First-principles data

r2SCAN run on beta-Cu(HCO2)2 finished: cell volume per atom = 11.1 Å³ per atom
PBE run on Pt2MgY2 in #127 finished: theoretical density = 8.80 g/cm^3, energy above the convex hull of competing phases = 33 meV/atom, cohesive energy = 5.23 eV atom⁻¹, density of states at the Fermi energy = 0.67 per eV per atom
HSE06 run on stannous chlorofluoride in #62 finished: calculated band gap Eg = 3.85 eV
r²SCAN+rVV10 run on Pb2LiNa in #166 finished: theoretical density = 7.18 g/cm^3, energy above the convex hull of competing phases = 19 meV/atom, cohesive energy = 2.50 eV atom⁻¹, density of states at the Fermi energy = 0.11 per eV per atom
PBEsol run on metallic silver (remark: doubtful) finished: density of states within about 0.2 eV of the Fermi energy = 0.264 states/eV per atom
PBEsol run on VTaC2 in #187 finished: minimum optical phonon frequency ω_min at the Γ point (imaginary modes negative) = 143.2 1/cm
r²SCAN+U run on sodium hexachlorotitanate(IV) in #163 finished: theoretical density = 2.27 g/cm^3, energy above the convex hull of competing phases = 11 meV/atom
r2SCAN run on USbTe in #129 (remark: the magnetic order is undecided) finished: largest atomic magnetic moment = 2.63 μB, net magnetization = 0.36 T, abs(P(EF)) = 79 %, ferromagnetic stabilization energy relative to the lowest competing magnetic order = 2 meV per magnetic atom; vs observed: ordered moment 1.93 μB (tetragonal P4/nmm, single crystal, for U, magnetization), saturation moment per atom 0.6433 μB (2 K, vibrating-sample magnetometry)